Rh6MoTa (space group P4/mmm, No. 123) by r²SCAN → L* value 86, a* value -2, b* (CIELAB color) 1, chroma C* 3
BiSe2 (space group C2/m, No. 12), Bi monovacancy (V_Bi), in the growth that favours it most by r²SCAN+rVV10 with HSE06 band edges → E_f(q = +3, E_F = E_VBM) 0.48 eV, E_f(q = +1, E_F = E_VBM) 0.33 eV, E_f(q = -1, E_F = E_VBM) 1.51 eV
BaLa2In2O7 (space group P42/mnm), neutral In vacancy, In-rich by r²SCAN → energy of formation with atoms fixed at their unrelaxed positions 9.73 eV, ΔM_tot 1 μ_B
InGaAsP (space group R3m) by r²SCAN+rVV10 → principal component of the electric field gradient at the phosphorus site -1.57 ×10²¹ V/m², EFG asymmetry parameter η at the P site 0.00
sodium chloride (100)/strontium hydride (001) junction by r²SCAN+rVV10 with HSE06 band edges → valence band offset (NaCl relative to SrH2) -2.24 eV, conduction band offset (NaCl relative to SrH2) 0.236 eV
ZnLa2SrO5 (space group I4/mcm, No. 140) by r²SCAN → conduction-band density-of-states effective mass 1.0 m_0, 300 K effective density of conduction-band states N_C 2.6e+19 cm^-3, E_CB2 − E_CB1 0.75 eV, m_h* 1.6 m_0, hole DOS effective mass 2.6 m_0, effective density of states at the valence band edge at 300 K 1e+20 cm^-3
Cs2SiH6 (space group P-3m1, No. 164) by r²SCAN → volume 16.1 Å3/atom
Ca2SrSe3 (space group P-3m1, No. 164) by r²SCAN+rVV10 → phonon cut-off frequency ν_max 259 1/cm, zone-center wavenumber ν_LO of the highest longitudinal mode 259 1/cm, average phonon frequency ⟨ω⟩ 143 1/cm, Debye temperature from the mean lattice vibrational frequency 274 K, largest gap in the phonon spectrum 0 1/cm, vibrational zero-point energy 26.5 meV per atom
HfNiGa (space group P-62m), (11-20) surface, no spin by r²SCAN → surface energy 2.22 J m⁻²
amorphous La2O3, Mo on La's site, mean over sites, Fermi level at the valence band's top, against bcc Mo and double hcp La by r²SCAN (remark: the same calculation in HSE06 failed its lab check; a learned potential made the glass) → defect formation enthalpy in charge state +3 -1.41 eV, defect formation enthalpy in charge state +2 0.41 eV, defect formation enthalpy in charge state +1 2.65 eV, defect formation enthalpy in charge state 0 5.31 eV, defect formation enthalpy in charge state -1 8.47 eV
CuRhHfSc (space group F-43m, No. 216) by r²SCAN → Sc 3d projected DOS at the Fermi level (states/eV per Sc atom) 0.57, Hf 5d projected DOS at the Fermi level (states/eV per Hf atom) 0.97, Rh 4d projected DOS at the Fermi level (states/eV per Rh atom) 0.34, Cu 3d projected DOS at the Fermi level (states/eV per Cu atom) 0.14
MoWZr (space group Imma, No. 74), (101) face, terminated by a half layer of Mo over Zr by r²SCAN → Δz of surface Mo (positive away from the slab center) -0.28 Å
CuLaBr4 (space group C2/c, No. 15) by r²SCAN+rVV10 → average Bader volume of La 21.1 Å^3, average Bader volume of Cu 14.9 Å^3, average Bader volume of Br 34.4 Å^3
CsNiS (space group C2/m) by r²SCAN+rVV10 → principal component of the electric field gradient at the cesium site 6.35 ×10²¹ V/m², EFG asymmetry parameter η at the Cs site 0.69, Cs quadrupolar coupling magnitude 0.527 MHz, highest NQR transition frequency for Cs 0.107 MHz, principal component of the electric field gradient at the nickel site -6.06 ×10²¹ V/m², EFG asymmetry parameter η at the Ni site 0.90
Mg2NaIO6 (space group Pnnm, No. 58) by r²SCAN → principal component of the electric field gradient at the sodium site -3.84 ×10²¹ V/m², EFG asymmetry parameter η at the Na site 0.15, Na quadrupolar coupling magnitude 9.67 MHz, highest NQR transition frequency for Na 4.85 MHz, principal component of the electric field gradient at the magnesium site -0.94 ×10²¹ V/m², EFG asymmetry parameter η at the Mg site 0.22
Cd2Ge2PAs3 (space group C2, No. 5) by SevenNet-l3i5 (machine-learned potential) (remark: without LO-TO splitting) → highest-frequency Γ mode without LO–TO splitting 321 1/cm
Sr8Si11 (space group Imm2, No. 44) by HSE → theoretical bandgap energy 0.00 eV
SnAl2O5 (space group Cm, No. 8), temperature: 300, grain: 20 by Boltzmann equation in r²SCAN → directionally averaged lattice thermal conductivity κ_L at 300 K from the r2SCAN phonon BTE 23.65 W m-1 K-1, minimum principal component of κ_ph(300 K) from the BTE at the r²SCAN level 12.01 W m-1 K-1, κ_ph anisotropy ratio (max/min, 300 K, r2SCAN-BTE) 3.23, ⟨Γ/ω⟩ (phonon BTE, r2SCAN, 300 K) 0.96 %, relative coherence contribution to the lattice thermal conductivity at 300 K (BTE, r2SCAN) 0.94 %, r²SCAN κ_l,avg at T = 300 K and grain size d = 20 nm 7.7 W m-1 K-1
Cu2CoAs2O8 (space group P-1, No. 2) by HSE → theoretical bandgap energy 3.41 eV
HgKF3 (space group Pm-3m, No. 221) by r²SCAN (remark: has imaginary modes) → most negative vibrational frequency of the lattice -107 1/cm, phonon cut-off frequency ν_max 484 1/cm, zone-center wavenumber ν_LO of the highest longitudinal mode 464 1/cm
H (space group Pa-3, No. 205), at 4 GPa by HSE06+D3 → softest optical mode frequency at q = 0 (negative if unstable) 145.2 1/cm
Cd2HgSeS2 (space group Cmc2_1, No. 36), Cd monovacancy (V_Cd) by r²SCAN+rVV10 with HSE06 band edges → charge-state transition level (2+/0) referenced to the VBM 0.51 eV, charge-state transition level (2+/0) under the CBM 0.88 eV, charge-state transition level (0/2−) referenced to the VBM 0.71 eV, charge-state transition level (0/2−) under the CBM 0.69 eV
TaAuCuAgTe4 (space group P-42m, No. 111) by r²SCAN+rVV10 → E_form -0.23 eV/atom
C10H16N2O7 (space group P1, No. 1) by r²SCAN+rVV10 → volume 8.8 Å3/atom
ZnScSi (space group P6_3/mmc, No. 194) by r²SCAN → interband ε_2 at 0.5 eV 24, interband ε_2 at 0.75 eV 23, interband ε_2 at 1 eV 19, interband ε_2 at 1.25 eV 21, interband ε_2 at 1.5 eV 25, interband ε_2 at 2 eV 20
BiNi2Sc2 (space group P4/mbm, No. 127) by r²SCAN → plasma energy 4.56 eV, r.m.s. Fermi speed 4.59 ×10⁵ m/s, ρλ 12.1 ×10⁻¹⁶ Ω m², lowest plasma frequency ω_p 2.99 eV, plasma frequency along the direction where it is highest 6.67 eV, resistivity–mean free path product along the best axis 6.18 ×10⁻¹⁶ Ω m²
Zr3FeF15 (space group R-3c, No. 167), at 600 K by r²SCAN+U → 50% thermal conductivity accumulation frequency 68 1/cm, 90% thermal conductivity accumulation frequency 226 1/cm
CaCoNi (space group Imma) by r²SCAN → 400–700 nm absorption cross section per volume of a sphere in water in the small-particle limit 21 μm²/μm³, 700–1350 nm absorption cross section per volume of a sphere in water in the small-particle limit 4.6 μm²/μm³
wurtzite AlN (space group P6_3mc, No. 186), antisite Al on the N sublattice (Al_N) by r²SCAN with HSE06 band edges → 0–0 transition energy for hole capture starting from charge state +3 2.80 eV, reorganisation energy λ for hole capture by a centre of charge +3 0.98 eV, mean phonon energy of the q → q + 1 hole-capture transition with q = +3 62 meV, classical NMP hole-capture barrier (initial charge state +3) 0.85 eV, luminescence band maximum for radiative capture of a hole by the defect with charge +3 1.82 eV, PL FWHM (300 K, hole capture, initial charge +3) 0.64 eV
C8H8O2 (space group P-1) by r²SCAN+rVV10 → E_form -0.29 eV/atom
MgY2Cu (space group P4mm), on the lattice of MgY2Ag by GGA-PBEsol (remark: doubtful: the cells may be in different spin or electronic states, so their differences needn't come from the stated change) → mean Fermi velocity ⟨v_F⟩ 2.849 10⁵ m/s, intraband plasma energy for polarisation parallel to the basal plane 3.905 eV
NaCl-type SnSe, started as rocksalt by DFT-LDA → bulk modulus B_0 60 GPa [experiment: SnSe (GeS-type orthorhombic (Phase I), Pnma): bulk modulus 39.8 GPa (powder, 300 K, EOS fit to synchrotron XRD P-V data)]